First-principles data

| Compound | Symmetry | System | observed | Functional | Remark | Result |
|---|---|---|---|---|---|---|
| TaTiPt2 | P4/mmm | - | - | DFT (PBEsol) | - | D(E) averaged from about 0.2 eV below to about 0.2 eV above E_F 1.080 states/eV per atom; average electron speed at the Fermi level 4.359 10⁵ m/s |
| In5 Mg1 Sc2 | Amm2, orthorhombic | - | - | r2SCAN meta-GGA | - | electric field gradient (EFG) V_zz at magnesium nuclei -0.52 ×10²¹ V/m²; EFG asymmetry parameter η at the Mg site 0.69; modulus of the magnesium nuclear quadrupole coupling e²Qq/h 2.52 MHz; highest-frequency Mg NQR line 0.701 MHz |
| C17H20AlNS | P-1 | - | - | r²SCAN+rVV10 | - | m*_h (18° off [11̄1̄]) 5.5 mₑ; m*_h (16° off [11̄1]) 22 mₑ; m*_h (13° off [110]) 35 mₑ |
| Cu2 H1 K3 O14 P4 | P1̄, triclinic | - | - | r²SCAN+U | - | modulus of the hydrogen nuclear quadrupole coupling e²Qq/h 0.032 MHz; highest-frequency H NQR line 0.026 MHz |
| Cr1 Mn1 Rb1 Se3 | P2₁/m, monoclinic | - | - | r2SCAN meta-GGA | - | mean atomic spin moment of manganese including its induced spin density 4.64 μ_B; mean atomic spin moment of chromium including its induced spin density 2.9 μ_B |
| Au2 Ga1 Mg8 | C2/m, monoclinic | - | - | r2SCAN meta-GGA | - | ε′(633 nm) -23; ε″(633 nm) 22 |
| Bi1 Br6 Tl1 V1 | P3̄1c, trigonal | - | - | r²SCAN+U+rVV10 | - | energy above hull (E_hull) 42 meV/atom; calculated density 5.11 g/cm^3; formation energy E_f calculated with spin–orbit coupling (SOC) -0.892 eV/atom |
| Ge1 Ni6 Pt5 | Immm, orthorhombic | - | - | r2SCAN meta-GGA | - | number of 4p electrons per germanium atom in filled states 3.0; centre of gravity of the occupied Ge 4p states with respect to the Fermi energy -5.00 eV |
| NiSi2 | Fm-3m | - | linear thermal expansion coefficient = 12.06 10⁻⁶/K | r²SCAN, quasi-harmonic to first order | - | α_V/3 at 300 K (r2SCAN) 9.89 10⁻⁶/K; linear thermal expansivity α averaged from 300 K to 1000 K using the r2SCAN meta-GGA 11.1 10⁻⁶/K; average Grüneisen parameter at 300 K (r2SCAN) 1.72; (∂P/∂T)_V at 300 K (r2SCAN) 4.68 MPa/K |
| Cl6 Cs2 K1 Mn1 | I4/mmm, tetragonal | - | - | r²SCAN+U+rVV10 | - | number of 3p electrons per chlorine atom in filled states 5.6; centroid of the occupied Cl 3p PDOS (E_VBM = 0) -1.89 eV |
| Cl5 Rb1 V1 | Imm2, orthorhombic | - | - | r²SCAN+U+rVV10 | - | magnetisation μ_0M 0.050 T |
| Bi1 K5 O5 | C2/m, monoclinic | - | - | MACE-MPA-0 (machine-learned potential) | - | mean atomic volume 20.2 A^3/atom |
| Hg3 Te4 Tl2 | P2₁, monoclinic | - | - | r²SCAN+rVV10 | - | shear modulus μ 10.1 GPa; elastic modulus 26.7 GPa |
| Ca3Ga2 | Immm | - | - | r2SCAN meta-GGA | - | DOS at E_F 0.43 per eV per atom |
| Mn1 O4 V1 | Pnma, orthorhombic | - | - | r²SCAN+U | - | magnetic moment 0.00 μB/atom |
| Ba1 F6 Mg1 Ni1 | P3̄1c, trigonal | - | - | r²SCAN+U | - | elastic stiffness constant C11 108 GPa; elastic stiffness constant C12 56.5 GPa; elastic stiffness constant C13 52.0 GPa; elastic stiffness constant C33 89.9 GPa; elastic stiffness constant C44 34.1 GPa; elastic stiffness constant C15 14.3 GPa |
| B2 In2 Mg1 O6 | P1̄, triclinic | - | - | r2SCAN meta-GGA | - | single-axis rms displacement u_rms (Mg, 0 K) 0.053 Å; single-axis rms displacement u_rms (In, 0 K) 0.038 Å; single-axis rms displacement u_rms (B, 0 K) 0.053 Å; single-axis rms displacement u_rms (O, 0 K) 0.058 Å |
| Br6 Sb2 Sc6 Se1 | P3̄1m, trigonal | - | - | r2SCAN meta-GGA | - | calculated density 4.41 g/cm^3; ΔE vs. competing phases 22 meV/atom; atomisation energy per atom 4.26 eV/atom; electronic DOS g(E_F) 0.53 per eV per atom |
| Nb2 Ni1 Sn1 | P4/mmm, tetragonal | - | - | r2SCAN meta-GGA | - | electric field gradient (EFG) V_zz at niobium nuclei -3.55 ×10²¹ V/m²; EFG asymmetry parameter η at the Nb site 0.27; modulus of the niobium nuclear quadrupole coupling e²Qq/h 27.5 MHz; highest-frequency Nb NQR line 4.56 MHz; electric field gradient (EFG) V_zz at nickel nuclei -2.73 ×10²¹ V/m²; EFG asymmetry parameter η at the Ni site 0.00 |
| RbTaCl6 | C2/c | - | - | r²SCAN+rVV10 | - | number of 4p electrons per rubidium atom in filled states 6.0; centroid of the occupied Rb 4p PDOS (E_VBM = 0) -8.53 eV; number of 5d electrons per tantalum atom in filled states 3.2; number of 3p electrons per chlorine atom in filled states 5.4; centroid of the occupied Cl 3p PDOS (E_VBM = 0) -1.53 eV |
| Ba2 O1 Po1 | P4/nmm, tetragonal | - | - | r²SCAN+rVV10 | - | energy above hull (E_hull) 0.0 meV/atom; atomisation energy per atom 4.84 eV/atom; calculated density 6.34 g/cm^3; formation energy E_f calculated with spin–orbit coupling (SOC) -2.354 eV/atom |
| phosphorus (P) | P3̄m1, trigonal | - | P (Cmce): volume = 19.03 Å³/atom (293 K, diffraction) | rVV10 | - | mean atomic volume 21.6 A^3/atom |
| CsTiBr3 | C2/m | (010) surface, ending in half a plane of Br over CsTiBr | - | r²SCAN+U+rVV10 | - | on-site magnetic moment μ of the outermost Ti atoms 1.60 μ_B |
| As1 Mg2 O6 Sb1 | Cmcm, orthorhombic | - | - | HSE06 hybrid DFT | - | calculated band gap E_g 4.39 eV |
| alpha-Co2P2O7 | P21/c | at 300 K | - | r²SCAN+U | - | a-axis lattice thermal conductivity of a single 100 nm grain 3.0 W/m·K; grain-interior phonon thermal conductivity parallel to b at 100 nm grain size 2.6 W/m·K; phonon thermal conductivity in the c direction inside one 100 nm grain 2.8 W/m·K |
| Mg2 N2 Zn1 | C2/m, monoclinic | - | - | r2SCAN meta-GGA | - | elastic stiffness constant C11 146 GPa; elastic stiffness constant C12 85.4 GPa; elastic stiffness constant C13 21.0 GPa; elastic stiffness constant C22 193 GPa; elastic stiffness constant C23 108 GPa; elastic stiffness constant C33 206 GPa |
| Cd1 Cu2 S3 Se1 Si1 | Cm, monoclinic | mobile electrons | - | HSE06 + SOC | - | thermopower at 300 K for a doping level of 1e+18 cm⁻³ -294 uV/K; thermopower at 300 K for a doping level of 1e+19 cm⁻³ -122 uV/K; thermopower at 300 K for a doping level of 1e+20 cm⁻³ -32 uV/K |
| Mn4As3 | C2/m | - | - | PBEsol+DMFT at 600 K with a fixed double counting, paramagnetic | - | DMFT-calculated electronic gap of the paramagnet 0.0 eV; max. local √⟨m_z²⟩ (DMFT) 3.72 μ_B; local magnetic moment at long times in dynamical mean-field theory 3.56 μ_B |
| Ga1 Pt6 Ta1 | P4/mmm, tetragonal | - | - | r²SCAN+SOC | - | D(E) averaged from about 0.4 eV below to about 0.4 eV above E_F 0.283 states/eV per atom |
| Ca3 Ge2 In3 Ir1 | P6̄2m, hexagonal | - | - | r2SCAN meta-GGA | - | DOS at E_F 0.66 per eV per atom |
| Mg2 S2 Se1 Zn1 | Cmc2₁, orthorhombic | at a temperature of 300 K | - | r2SCAN meta-GGA | - | frequency ω at which the normalized cumulative κ_L reaches 50% 45 cm⁻¹; frequency ω at which the normalized cumulative κ_L reaches 90% 139 cm⁻¹ |
| K4CdBr6 | R-3c | - | - | r²SCAN+rVV10 | without LO-TO splitting | highest-frequency Γ mode without LO–TO splitting 169 cm⁻¹ |